First-principles data

formula	space group	case	method	remark	result	measured
Sr2CuAgAl4Si2	C2	-	DFT (PBEsol)	doubtful: it relaxed to a cell whose proportions differ from the given one's by over 8%	density of states within about 0.4 eV of the Fermi energy 0.236 states/eV per atom; VRH shear modulus G 50.30 GPa; E_Hill 122.7 GPa; maximum phonon frequency at Γ (simulation cell) 385.3 cm^-1; E_mix (ref. SrAgAl2Si and SrCuAl2Si, both Imm2) -1.465 meV per atom; Poisson's ratio ν_H in the Hill approximation 0.219	-
BaGa2O4	Cc	-	r2SCAN meta-GGA	-	energy above the convex hull 58 meV per atom; cohesive energy (E_coh) 5.12 eV per atom; density 4.97 g/cc	-
CrCo2Ru	P4/mmm	-	r2SCAN + SOC	-	magnetocrystalline anisotropy constant -2.38 MJ/m³; magnetocrystalline anisotropy energy -0.24 meV per magnetic atom; total spin magnetisation (μ₀M_spin) 0.37 T	-
Ca5In4Ga	P4/mmm	-	r2SCAN meta-GGA	-	volume-normalised absorption cross-section of a small spherical particle in water over 400–700 nm 24 μm²/μm³; volume-normalised absorption cross-section of a small spherical particle in water over 700–1350 nm 5.8 μm²/μm³	-
BaSrCaSeO6	F-43m	hole carriers	HSE06 + SOC	-	Seebeck coefficient S at T = 300 K and doping concentration 1e+18 cm⁻³ 747 μV/K; Seebeck coefficient S at T = 300 K and doping concentration 1e+19 cm⁻³ 548 μV/K; Seebeck coefficient S at T = 300 K and doping concentration 1e+20 cm⁻³ 352 μV/K; Seebeck coefficient S at T = 300 K and doping concentration 1e+21 cm⁻³ 168 μV/K	-
a-Ge–Si–Se (12 at.% Ge, 15 at.% Si and 73 at.% Se)	-	-	r2SCAN+rVV10	a learned potential made the glass; this method failed its lab check; its conductivities tend to be low	AF thermal conductivity at 100 K 0.123 W/(m·K); AF thermal conductivity at 150 K 0.131 W/(m·K); AF thermal conductivity at 200 K 0.135 W/(m·K); AF thermal conductivity at 250 K 0.137 W/(m·K); AF thermal conductivity at 400 K 0.140 W/(m·K); AF thermal conductivity at 500 K 0.141 W/(m·K)	-
monazite TbPO4	-	-	r2SCAN meta-GGA	-	formation enthalpy -3.29 eV per atom	TbPO4 (I41/amd): formation enthalpy -1969 kJ/mol (powder, 298.15 K, oxide-melt solution calorimetry)
PtIr2Cu3	P-6m2	ε_biax = +1.5% in the (0001) plane	HSE06 hybrid DFT	-	computed electronic band gap 0.00 eV	-